Ba4Cu6La2O13 in Fmmm, No. 69
functional: HSE06 hybrid DFT
theoretical energy gap: 2.45 eV

sursassite Al3H3Mn2O14Si3
functional: PBE0
theoretical energy gap: 5.94 eV

Zn2Ga2O5 in R3m
functional: GW (G₀W₀@r2SCAN)
theoretical energy gap: 3.55 eV

NNi3 in P6322, No. 182
functional: vdW-DF3-opt2
theoretical energy gap: 0.00 eV

CrCsF6Ga in Imma, No. 74
functional: HSE06 hybrid DFT
theoretical energy gap: 2.75 eV

Al3P3S3Sc2 in Pmm2, No. 25
functional: AM05
theoretical energy gap: 1.85 eV

CdLi2Pb in Fm-3m, No. 225
functional: HSE06 hybrid DFT
theoretical energy gap: 0.00 eV

AuCuSn in P4/nmm, No. 129
functional: DFT-LDA
theoretical energy gap: 0.00 eV

Ta4Mo3 in C2/m, -0.5% biaxial strain in the (001) plane
functional: DFT (PBEsol)
theoretical energy gap: 0.00 eV

InO4Ta in I41/a, No. 88
functional: evGW@r2SCAN
theoretical energy gap: 4.53 eV

CaPb3Te4 in R-3m, No. 166
functional: r2SCAN+rVV10
theoretical energy gap: 1.30 eV

CoKO4Ti in I-4, No. 82
functional: HSE06 hybrid DFT
theoretical energy gap: 2.86 eV

GaN3Sc2 in C2/c, No. 15
functional: LDA (VWN)
theoretical energy gap: 0.84 eV

GeNiSe3 in C2/m, No. 12
functional: HSE06 hybrid DFT
theoretical energy gap: 1.79 eV

BaCu2In in R-3m, No. 166, (11-20) facet, film thickness 4.5 Å
functional: HSE06 hybrid DFT
theoretical energy gap: 0.00 eV

C3Hf4O in Cmmm, No. 65
functional: r2SCAN meta-GGA
theoretical energy gap: 0.00 eV

Cl8Ga2Tl in C2/m, No. 12
functional: HSE06 hybrid DFT
theoretical energy gap: 0.91 eV

BNiPd in P4/mbm, No. 127, superlattice with 1/1 periodicity
functional: HSE06 hybrid DFT
theoretical energy gap: 0.00 eV

AsCd2Ge2P3 in Pc, No. 7
functional: r2SCAN meta-GGA
theoretical energy gap: 1.09 eV

Ag2CaS4Si in Pmn21, No. 31
functional: HSE06 hybrid DFT
theoretical energy gap: 3.02 eV

wolframite-type MoNiO4, +2.4% strain applied along the [100] axis
functional: PBEsol+DMFT
remark: not the ground state
theoretical energy gap: 2.56 eV
observed: unstrained MoNiO4 (P2/c): band gap 1.7 eV (polycrystal, 295 K, optical reflectance edge)

HfInLiPt in F-43m, No. 216, in the LiHfPtAl lattice
functional: HSE06 hybrid DFT
theoretical energy gap: 1.75 eV

Sr5Sb3O in I4/mcm
functional: r2SCAN+rVV10
theoretical energy gap: 0.19 eV

CsCl-type RhIn in Pm-3m, +0.8% biaxial strain in the (110) plane
functional: HSE06 hybrid DFT
theoretical energy gap: 0.00 eV

C9H5ClN2OS in P-1, No. 2
functional: HSE06 hybrid DFT
theoretical energy gap: 4.27 eV

Ba2NbO6Ta in Fm-3m, No. 225
functional: HSE06 hybrid DFT
theoretical energy gap: 0.00 eV

KLi2Se4V in I-42m, No. 121
functional: DD-r2SCANH
theoretical energy gap: 2.21 eV

Bi4CdSe7 in P-3m1
functional: r2SCAN+rVV10
theoretical energy gap: 0.68 eV

C17H15NO4 in P1, No. 1, pressurized to 4.5 GPa
functional: BEEF-vdW
theoretical energy gap: 2.16 eV

tetradymite (Bi2Te2S) in R-3m, -3% uniaxial strain along [11-20]
functional: HSE06 hybrid DFT
theoretical energy gap: 0.82 eV
observed: unstrained Bi2Te2S (R-3m): band gap 0.22 eV (polycrystal, from the Seebeck coefficient against temperature)

Bi2O6W in Aea2, No. 41, -0.75% strain applied along the [010] axis
functional: HSE06 hybrid DFT
theoretical energy gap: 3.29 eV

BaBrCl2In in P21/m, No. 11
functional: HSE06 hybrid DFT
theoretical energy gap: 4.01 eV